Simulation summary

Within PBEsol, Ga2TaBiO8 (gallium tantalum bismuth oxide) (#65) is found to have a bulk elastic modulus of 192 GPa. the La-Pd-Al compound La4Pd3Al (#25) was studied in r2SCAN, where its bulk elastic modulus equals 59 GPa. Within r2SCAN+rVV10, C14H10N4O6Zn (P-1) is found to have a bulk elastic modulus of 16 GPa. Within r2SCAN, GeSi (#51) is found to have a bulk elastic modulus of 84 GPa. Within r2SCAN, the Co-Pd compound Co3Pd (#194) is found to have a bulk elastic modulus of 204 GPa. Experimentally, FeAs (Pnma) has a bulk modulus of 113.5 GPa (orthorhombic MnP-type, powder, 300 K, x-ray diffraction in diamond anvil cell). Within r2SCAN, westerveldite (FeAs) is found to have a bulk elastic modulus of 95 GPa. Mg2W3O8 (Cm) was studied in r2SCAN, where its bulk elastic modulus equals 158 GPa. Within SevenNet-l3i5 (machine-learned potential), ZrCoGe2Si2 (R3m) is found to have a bulk elastic modulus of 126 GPa. As measured, NaI (Fm-3m) has a bulk modulus of 15.1 GPa (piston volume). NaI (sodium iodide) (#194) was studied in r2SCAN, where its bulk elastic modulus equals 17 GPa. K2ZrGe2O7 (#15) was studied in r2SCAN, where its bulk elastic modulus equals 67 GPa.